When cubic strontium chloride (-3% [111] uniaxial strain) is calculated with r²SCAN, the volume is 28.3 Å³/atom. Experiment gives unstrained SrCl2 (Fm-3m) a volume of 28.23 Å³/atom (diffraction).